Simulation summary

CuCoTiS4 (space group Imma) / DFT (r2SCAN) / Co quadrupolar coupling magnitude 7.37 MHz / maximum cobalt nuclear quadrupole resonance (NQR) frequency 1.57 MHz / EFG tensor eigenvalue Vzz for Ti -1.48 ×10²¹ V/m² / asymmetry parameter of the electric field gradient at Ti 0.73 / Ti quadrupolar coupling magnitude 8.83 MHz / maximum titanium nuclear quadrupole resonance (NQR) frequency 1.79 MHz
BiPbRbO3 (space group P21/m) / DFT (r2SCAN) / calculated direct band gap with SOC 2.30 eV
GaScY2O6 (space group R-3), in the Y2ScAlO6 lattice / B1WC / strong optical absorption onset E_onset at 10 μm⁻¹ 6.707 eV / optical reflectivity at a wavelength of 589 nm 11.45 % / 589 nm refractive index 2.023 / imaginary part of the refractive index at 589 nm 0.000 / 193 nm refractive index 2.676 / imaginary part of the refractive index at 193 nm 0.018
Ba3Lu2O6 (space group I4/mmm), (101) surface / DFT (r2SCAN) / surface energy σ 0.75 J/m2
ordered In0.5Al1.5NAs (space group P3m1) / PET-OMAD-S (machine-learned potential) / E_f -0.38 eV per atom
ScY4Se4 (space group I4/m) / SevenNet-l3i5 (machine-learned potential) / atomic volume 24.6 Å³/atom
PdCoCs2O4 (space group C2/m) / r²SCAN+U+rVV10 / Co quadrupolar coupling magnitude 66.8 MHz / maximum cobalt nuclear quadrupole resonance (NQR) frequency 14.0 MHz / EFG tensor eigenvalue Vzz for O -3.78 ×10²¹ V/m² / asymmetry parameter of the electric field gradient at O 0.80 / O quadrupolar coupling magnitude 2.34 MHz / maximum oxygen nuclear quadrupole resonance (NQR) frequency 0.639 MHz
Mg5In4 (space group I4/mmm) / DFT (r2SCAN) / shear elastic modulus 11.3 GPa / E-modulus 31.4 GPa / Poisson's ratio 0.39 / density 4.68 g/cm3 / K 45.5 GPa / universal elastic anisotropy (AU) 1.6
ThOTe (space group P4/nmm), no spin / DFT (r2SCAN) / calculated bandgap 1.10 eV; vs experiment: ThOTe (P4/nmm): optical gap 1.45 eV (at an unstated temperature, by optical absorption, on a single crystal)
orthorhombic germanium disulfide / r²SCAN+rVV10 / mean on-site interatomic force constant (IFC) for Ge 267 N/m / mean on-site interatomic force constant (IFC) for S 155 N/m
V6Ca10O25 (space group P-6) / DFT (r2SCAN) / pressure derivative of the band gap -6.3 meV/GPa / calculated volumetric deformation potential of the energy gap 0.37 eV / calculated direct-gap volume deformation potential aV 0.29 eV / K 58.3 GPa
AlGaSr2S5 (space group Cmc21) / DFT (r2SCAN) (remark: signs depend on the cell's orientation) / e15 coefficient -0.14 C/m² / e24 coefficient 0.25 C/m² / e31 coefficient 0.01 C/m² / e32 coefficient 0.40 C/m² / e33 coefficient 0.43 C/m²
Ba4GeP (space group P4/mmm), applied [110]–[001] shear of +3.6% / DFT-PBEsol / calculated bandgap 0.00 eV
trivanadium heptoxide (space group Pmmn) / r²SCAN+U+rVV10 / μ_0M_s 0.097 T
AuHg2CsBr8 (space group P-1) / r²SCAN+rVV10 / E_hull 50 meV atom⁻¹ / crystal binding energy relative to isolated atoms 2.16 eV per atom / density 5.48 g/cm3 / formation energy with SOC -0.662 eV per atom
K3HgNi2F9 (space group P-3m1) / r²SCAN+U / net spin moment 0.00 Bohr magnetons per atom
quadruple perovskite Mn4Cu3DyO12 / r²SCAN+U / intraband plasma frequency 2.04 eV / √⟨v_F²⟩ 3.35 ×10⁵ m/s / ρλ 41.9 ×10⁻¹⁶ Ω m² / charge-current spin polarization Pj 100 %
LuKTe2 (space group P63/mmc) / r²SCAN shifted to the HSE06 gap + SOC / refractive index n (λ → ∞) 2.49 / electronic contribution to the dielectric constant 6.22 / 589 nm refractive index 2.77 / Δn (long-wavelength limit) 0.149 / birefringence Δn at 589 nm 0.257 / threshold energy for direct absorption of 1 per micrometer 2.76 eV
Sn2TiInCl8 (space group P-1) / r²SCAN+U+rVV10 / net spin moment 0.08 Bohr magnetons per atom
Pd5IrTi6 (space group Immm) / DFT (r2SCAN) / E_f -0.61 eV per atom
titanium monosulfide (space group P-6m2), applied [1-100]–[0001] shear of +0.75% / r²SCAN-L / density of states within about 0.2 eV of the Fermi energy 0.180 states/eV per atom / ⟨vF⟩ 2.227 10⁵ m/s / E(ε) − E(0) 0.353 meV atom⁻¹ / shear stress σs 1.035 GPa
PtPd (space group P-6m2) / DFT-PBEsol / ρ(300 K) 17.4 uOhm cm
AlPt2Mg2 (space group Immm) / DFT (r2SCAN) / absorption cross section per particle volume (C_abs/V) for a small sphere immersed in water, 400 to 700 nm 21 μm²/μm³ / absorption cross section per particle volume (C_abs/V) for a small sphere immersed in water, 700 to 1350 nm 8.2 μm²/μm³
lithium ditungstate (space group P-1), Zn_Li, Wyckoff 2i, x = 0.14, y = 0.5, z = 0.77, growth conditions giving the defect its lowest formation energy / r²SCAN with HSE06 band edges (remark: further charges may be stable) / formation energy in the +1 charge state with the Fermi level at the valence band maximum -3.06 eV / formation energy in the 0 charge state with the Fermi level at the valence band maximum 0.62 eV
RbSn2P3O12 (space group R-3), F_O, at (0.03, 0.83, 0.1), Wyckoff 18f / r²SCAN with HSE06 band edges / E_ZPL (hole capture, initial charge 0) 4.53 eV / Franck–Condon shift for hole capture at charge 0 1.72 eV / average phonon energy for hole capture in charge state 0 75 meV / classical barrier height Eb for nonradiative h⁺ capture at q = 0 1.15 eV / PL peak position for radiative hole capture by the 0 charge state 2.81 eV / spectral width of the emission at T = 300 K (h⁺ capture, initial q = 0) 0.89 eV
DyNi4Cd (space group F-43m) / DFT (r2SCAN) / centroid of the Dy-projected phonon DOS 119 cm^-1 / centroid of the Ni-projected phonon DOS 184 cm^-1 / centroid of the Cd-projected phonon DOS 119 cm^-1
ordered Mg0.5Hg0.25Zn0.25S (space group R3m), ordered, space group R3m, 10% unlike pairs / hybrid DFT (HSE06) / density 4.038 g/cm3 / mean NN distance 2.433 Å / lattice parameter along the a axis 4.001 Å / unit-cell parameter c 78.83 Å
Au2Ag3Zr2 (space group Cmmm) / DFT (r2SCAN) / intraband plasma frequency 4.18 eV / √⟨v_F²⟩ 4.53 ×10⁵ m/s / ρλ 13.7 ×10⁻¹⁶ Ω m² / min. plasma freq. 2.85 eV / highest plasma frequency ωp in any direction 5.75 eV / ρλ product along the best axis 7.51 ×10⁻¹⁶ Ω m²
ZnSe/Cd0.1875Mg0.8125S0.9375Te0.0625 heterojunction, pseudomorphic on Zn0.375Mg0.625S(001) / HSE06 + SOC / conduction band offset (Cd0.1875Mg0.8125S0.9375Te0.0625 relative to ZnSe) 0.103 eV / valence band offset (ZnSe relative to Cd0.1875Mg0.8125S0.9375Te0.0625) 0.672 eV / calculated band gap Eg of ZnSe 2.332 eV / calculated band gap Eg of Cd0.1875Mg0.8125S0.9375Te0.0625 3.108 eV
L12 Mn3Ge (space group Pm-3m) / DFT (r2SCAN) / density of states within about 0.2 eV of the Fermi energy 0.610 states/eV per atom / ⟨vF⟩ 2.892 10⁵ m/s / spin polarisation of the electronic states near the Fermi level -42.54 % / largest atomic spin magnetic moment 3.245 μB; vs experiment: ordered moment 0.87 μB (powder, for Mn, saturation magnetisation per Mn)
Cr4InAgSe8 (space group F-43m), evaluated at temperature T = 600 K / DFT (r2SCAN) / κL 2.7 W/(m K) / lattice thermal conductivity κl in the absence of isotopic disorder 2.7 W/(m K) / κL at 100 nm grain size 1.7 W/(m K) / phonon thermal diffusivity Dph 1.5 mm²/s / constant-volume heat capacity 1.82 MJ/(m³ K) / Cv-weighted anharmonic phonon linewidth as % of frequency 2.3
FeThAsN (space group P4/nmm) / DFT (r2SCAN) / centroid of the Th-projected phonon DOS 122 cm^-1 / centroid of the Fe-projected phonon DOS 181 cm^-1 / centroid of the As-projected phonon DOS 159 cm^-1 / centroid of the N-projected phonon DOS 471 cm^-1